Computed values

When non-crystalline As28Sb10Te38Se24 (at.%) is calculated with r2SCAN+rVV10 (remark: a learned potential made the glass; this method failed its lab check; its conductivities tend to be low), the κ_AF(300 K) is 0.140 W/(m K) and the thermal diffusivity (300 K) is 0.111 mm²/s. When Hf2PdPt5 (Pbam, #55) is calculated with DFT-r2SCAN, the Im ε_inter at ħω = 3 eV is 30 and the Im ε_inter at ħω = 5 eV is 9.7. We ran DFT-r2SCAN on Nb8RhSi2Sb4 (I-42m) and found that its unscreened Drude plasma energy is 2.80 eV, its lowest plasmon energy is 19.68 eV, its solar absorptance of an opaque sample is 44 %, its visible light transmission (VLT) through a 10 nm film is 22 %, its width of the energy range where the principal components of Re ε differ in sign is 0.00 eV and its avg. Im ε_inter for λ from 800 to 2500 nm is 36. When Ca3RuGa3Ge2 (P-62m, #189) is calculated with DFT-r2SCAN, the mean atomic volume is 20 Å3/atom. We ran DFT-HSE06 on InBO3 (indium(III) borate) (Pnma, #62) and found that its calculated energy band gap is 4.5 eV. Measurements on InBO3 (calcite type, R-3c) find a band gap of 5.3 eV (powder). We ran DFT-HSE06 on AgMnInTe3 (Cm) (spins parallel) and found that its calculated energy band gap is 1.0 eV. When Mn3W3Si2 (R32, #155) is calculated with AM05, the ΔE_f is -0.3 eV per atom. We ran r2SCAN+rVV10 on Rb2Ag2ThTe4 (C2/m, #12) and found that its ⟨V_Bader⟩(Rb) is 29.1 Å3, its ⟨V_Bader⟩(Ag) is 22.4 Å3, its ⟨V_Bader⟩(Th) is 23.7 Å3 and its ⟨V_Bader⟩(Te) is 44.4 Å3. When Na2SeS (P-6m2) is calculated with DFT-r2SCAN, the electron mass m* in the basal (ab) plane is 0.62 m₀ and the effective electron mass in the c direction is 0.36 m₀. When IrSbS (Pca21, #29) is calculated with DFT-r2SCAN, the rms displacement of S along the a axis at 298 K is 0.062 Å, the rms vibrational amplitude of S in the b direction at 298 K is 0.061 Å and the root mean square atomic displacement (S, ∥ c, 298 K) is 0.063 Å. When NaGdTiO4 (Pbcm, #57) is calculated with DFT-r2SCAN, the G-modulus is 53.2 GPa, the Young's modulus E is 139 GPa, the Poisson's ratio is 0.30, the theoretical density is 5.49 g/cc, the B is 118 GPa and the universal anisotropy index A^U is 0.74. When C12H16Cl3N8Rh (P-1, #2) is calculated with r2SCAN+rVV10, the calculated minimum direct band gap is 2.73 eV. We ran DFT-r2SCAN on Hf3SiC (Cmcm) and found that its ΔE_f is -0.9 eV per atom. We ran DFT-r2SCAN on Sc4RhZn2Al (R-3m, #166) and found that its CIE L* is 76, its CIELAB a* is 2, its yellowness (b*) is 5 and its chroma (C*_ab) is 6. When K3(B12H12)Br (R-3m, #166) is calculated with DFT-r2SCAN, the electron mass m* in the basal (ab) plane is 0.43 m₀ and the effective electron mass in the c direction is 0.50 m₀. When Ba2Ga2TaNbO10 (P-1) is calculated with DFT-r2SCAN, the hole effective mass m_h* harmonically averaged over directions is 2.470 m₀ and the largest normal-mode wavenumber at the simulation cell's Brillouin-zone center is 878.7 cm^-1. We ran DFT-r2SCAN on BaCu2Sb2 (P4/nmm, #129) and found that its electric field gradient V_zz at Ba is 2.72 ×10²¹ V/m², its EFG asymmetry parameter η at the Ba site is 0.00, its size of the Ba NMR quadrupolar coupling C_Q is 15.5 MHz and its highest Ba NQR frequency is 7.76 MHz. When In2CrSnBr6 (P-1, #2) is calculated with DFT-HSE06, the calculated energy band gap is 2.7 eV. When Nb2RuAl3 (R-3m, #166) is calculated with DFT-PBEsol (remark: without LO-TO splitting), the highest phonon wavenumber at q = 0 (without LO–TO splitting) is 525 cm^-1. We ran r2SCAN+rVV10 on Fr2TlTaO4 (Imm2) and found that its mean atomic volume is 25 Å3/atom. We ran DFT-r2SCAN on In6NP4As (P3m1, #156) (pressure: 0.5 GPa) and found that its calculated energy band gap is 0.0 eV. We ran DFT-r2SCAN on NaCrP2S7 (C2, #5) and found that its size of the Cr NMR quadrupolar coupling C_Q is 4.56 MHz, its highest Cr NQR frequency is 2.28 MHz, its electric field gradient V_zz at P is 2.75 ×10²¹ V/m² and its EFG asymmetry parameter η at the P site is 0.36. We ran DFT-HSE06 on ordered ZnSn0.5Si0.5As2 (I-42m, #121) (biaxially strained by +1.6% in the (001) plane) and found that its minimum optical phonon frequency ω_min at the Γ point (imaginary modes negative) is 72.80 cm^-1. We ran DFT-r2SCAN on Rh2SbTe3 (Pm, #6) and found that its avg. Im ε_inter for λ from 800 to 2500 nm is 11. We ran DFT-r2SCAN on ordered BaMgGe0.5Si0.5 (P4mm, #99) (remark: metallic, and in good metals electrons carry most of the heat) and found that its ratio of bulk to shear moduli (K/G) is 1.42, its longitudinal elastic wave velocity (v_l) is 4.11 km s⁻¹, its shear wave velocity is 2.48 km s⁻¹, its mean sound velocity v_m is 2.74 km s⁻¹, its Debye temperature is 267 K and its minimum phonon thermal conductivity is 0.54 W/(m K). When Cu2SiS3 (Imm2, #44) (elements: metals) is calculated with DFT-r2SCAN, the formation energy of the most stable exchange antisite pair is 1.96 eV. We ran r2SCAN+U+rVV10 on TlAuVCl6 (P1, #1) and found that its magnetic moment per atom is 0.1 μ_B/atom. When Sm2Fe17N3 (SmFeN) (R-3m, #166) is calculated with DFT-r2SCAN (remark: metallic, and in good metals electrons carry most of the heat), the ratio of bulk to shear moduli (K/G) is 1.77, the longitudinal elastic wave velocity (v_l) is 5.92 km s⁻¹, the shear wave velocity is 3.36 km s⁻¹, the mean sound velocity v_m is 3.73 km s⁻¹, the Debye temperature is 477 K and the minimum phonon thermal conductivity is 1.3 W/(m K). When Mg2Pt3Al2 (R-3m, #166) is calculated with DFT-r2SCAN, the width of the energy range where the principal components of Re ε differ in sign is 0.00 eV and the avg. Im ε_inter for λ from 800 to 2500 nm is 20. When Ta3S4 (P63/m, #176) is calculated with DFT-r2SCAN, the resistivity–mean free path product along the worst axis is 149 ×10⁻¹⁶ Ω m². We ran DFT-r2SCAN on a (0001) slab of TmIr3B2 (P6/mmm, #191) (top layer a half-occupied layer of Ir, then TmB2) and found that its mean tensile surface stress (τ_11 + τ_22)/2 is -0.6 N/m. We ran r2SCAN+rVV10 on GeP (germanium monophosphide) (R-3m, #166) (remark: without LO-TO splitting) and found that its highest phonon wavenumber at q = 0 (without LO–TO splitting) is 379 cm^-1. Measurements on GeP (C2/m) find a highest zone-centre phonon of 375 cm⁻¹ (single crystal, polarised Raman).